First-principles data

We ran r2SCAN meta-GGA on cubic V [Pm-3n, no. 223] and found that its average volume per atom is 13.5 Å³/atom. Measurements on V (Im-3m) find a volume of 13.73 Å³/atom (diffraction).

When conduction-band electrons in orthorhombic Y2Mo3O12 [Pba2, no. 32] is calculated with r2SCAN + spin-orbit coupling, the thermopower at 900 K for a doping level of 1e+18 cm⁻³ is -712 μV K⁻¹, the thermopower at 900 K for a doping level of 1e+19 cm⁻³ is -513 μV K⁻¹, the thermopower at 900 K for a doping level of 1e+20 cm⁻³ is -315 μV K⁻¹ and the thermopower at 900 K for a doping level of 1e+21 cm⁻³ is -120 μV K⁻¹.

We ran r2SCAN + spin-orbit coupling on tetragonal MnAu2 [I4/mmm, no. 139] and found that its magneto-crystalline anisotropy energy density K_MCA is -3.27 MJ/m³, its magnetocrystalline energy is -1.0 meV per magnetic atom and its magnetic polarization J (spin only) is 0.98 T. Measurements on it find a saturation moment per atom of 1.16 μB (in a saturating field, field-induced ferromagnetic state, above 20 kOe).

When rhombohedral HgCdS2 [R-3m, no. 166] is calculated with r2SCAN+rVV10, the principal component of the electric field gradient at the cadmium site is 2.35 ×10²¹ V/m², the Cd quadrupolar asymmetry parameter ηQ is 0.00, the principal component of the electric field gradient at the sulfur site is 13.5 ×10²¹ V/m², the S quadrupolar asymmetry parameter ηQ is 0.00, the absolute value of eQV_zz/h at the sulfur nucleus is 22.6 MHz and the position of the highest-frequency peak in the sulfur NQR spectrum is 11.3 MHz.

When trigonal BaMgCr2O8 [P-3m1, no. 164] is calculated with r2SCAN meta-GGA, the conduction-band effective mass is 5.80 mₑ.

We ran r2SCAN meta-GGA on monoclinic Zr4Ti2In3N3 [C2/c, no. 15] and found that its average QTAIM charge of Zr is 1.49 e, its average QTAIM charge of Ti is 1.38 e, its average QTAIM charge of In is -0.93 e and its average QTAIM charge of N is -1.97 e.

When orthorhombic Ba4InTaO8 [Cmmm, no. 65] is calculated with r2SCAN shifted to the HSE06 gap, the direct absorption onset at α = 1 μm⁻¹ is 5.30 eV, the calculated offset of the absorption onset above the band gap is 0.43 eV, the direct absorption onset at α = 10 μm⁻¹ is 5.85 eV, the coefficient of direct absorption for 589 nm light is 0.00 per μm and the theoretical maximum power conversion efficiency of a 0.5 μm thick solar cell from direct absorption is 0.0 %.

We ran HSE06 hybrid DFT on monoclinic TbIBr2 [C2/m, no. 12] (remark: 4f levels left out) and found that its calculated direct band gap is 4.34 eV.

When tetragonal YSc2SnN [P4/mmm, no. 123] is calculated with r2SCAN meta-GGA, the wavelength of the dip in R(λ) is 540 nm and the minimum reflectance of the dip is 32 %.

When rhombohedral LaZnGa2 [R-3m, no. 166] is calculated with DFT (PBEsol), the E_form is -0.50 eV/atom.

When rhombohedral La2TiNbO3N3 [R3, no. 146] is calculated with r2SCANh, the net spin moment is 0.00 μB/atom.

When TiO2-II [Pbcn] is calculated with r2SCAN meta-GGA, the E_form is -3.32 eV/atom. In the lab, TiO2 (phase not stated) shows a formation enthalpy of -944.7 kJ/mol (298 K).

We ran r2SCAN + spin-orbit coupling on conduction-band electrons in tetragonal Sr2PtTiO6 [I4/m, no. 87] (remark: The undoped crystal's own electrons and holes change the coefficient by 10 μV/K or more up to 10¹⁸ per cm³ at 900 K, and the second set's often at heavier doping and lower temperature too. Those values hang on the gap, and on giving electrons and holes the same relaxation time. r2SCAN usually makes a gap too narrow. HSE06 gives these bands a gap of 2.48 eV) and found that its (S²σ/τ)_max at T = 300 K is 20 ×10¹⁰ W/(m K² s), its (S²σ/τ)_max at T = 600 K is 55 ×10¹⁰ W/(m K² s) and its (S²σ/τ)_max at T = 900 K is 88 ×10¹⁰ W/(m K² s).

We ran DFT-LDA on Ti3Ag3Pt2 [R-3m] (remark: doubtful: it includes the strain energy of another functional's geometry) and found that its E_form is -0.20 eV/atom.

When Sn0.51Ga0.3Hf0.19O1.85 glass is calculated with r2SCAN+rVV10 (remark: a learned potential made the glass), the amorphous limit of thermal conductivity (Cahill–Pohl) at 300 K is 0.98 W m-1 K-1, the high-T Cahill-Watson-Pohl minimum thermal conductivity is 1.1 W m-1 K-1, the longitudinal sound velocity is 5.22 km/s and the transverse elastic wave velocity is 2.74 km/s.

We ran r2SCAN+rVV10 on Cs2Rb2BeAs2 [R-3m] and found that its hole effective mass mh* in the (001) plane is 2.1 mₑ and its effective hole mass along the crystallographic c axis is 1.3 mₑ.